Simulation summary

[r2SCAN+U] orthorhombic cesium cobalt oxide (CsCoO₂) (Fdd2, no. 43): mass per unit volume = 5.18 g/cc, energy relative to competing phases = 27 meV/atom
[r²SCAN] orthorhombic barium manganese copper arsenide (BaMnCuAs₂) (Cccm, no. 66) (remark: the magnetic order is undecided): net magnetization = 0.00 μB per atom
[GGA-PBE] hexagonal titanium molybdenum nitride (TiMoN₂) (P6̄m2, no. 187), on the lattice of HfMoN2: theoretical band gap Eg = 0.00 eV
[r²SCAN] cristobalite-type boron arsenate (I4̄, no. 82), +0.5% biaxial strain in the (001) plane: atomic volume = 11.6 Å3/atom; vs experiment: unstrained BAsO4 (I-4): volume 11.26 Å³/atom (diffraction)
[r²SCAN] LaRhGe3 (I4mm): spin polarization of the current (negative for minority spin) = 0.0 %
[rev-vdW-DF2] trigonal barium platinum iodide (Ba₃PtI₄) (P3̄m1, no. 164): net magnetization = 0.00 μB per atom
[GGA-PBE] RbCaU2S4 (R-3m): mass per unit volume = 6.16 g/cc, energy relative to competing phases = 84 meV/atom, cohesive energy = 4.93 eV atom⁻¹, N(EF) = 1.25 per eV per atom
[GGA-PBE] tetragonal Sc₂BC₂ (I4/mmm, no. 139): theoretical band gap Eg = 0.00 eV
[WC] trigonal calcium magnesium arsenide (CaMg₂As₂) (P3̄m1, no. 164), on the lattice of CaMg2Sb2: conduction-band effective mass = 0.07 m0
[r2SCAN+rVV10] tetragonal Tl₂PbGeTe₄ (I4̄2m, no. 121): enthalpy of formation = -0.28 eV atom⁻¹
[r²SCAN] rhombohedral potassium hexafluoroarsenate (KAsF₆) (R3̄, no. 148): K0 = 21 GPa
[r2SCAN+rVV10] rhombohedral barium strontium gallium telluride (BaSrGa₆Te₈) (R3̄m, no. 166): atomic volume = 35.2 Å3/atom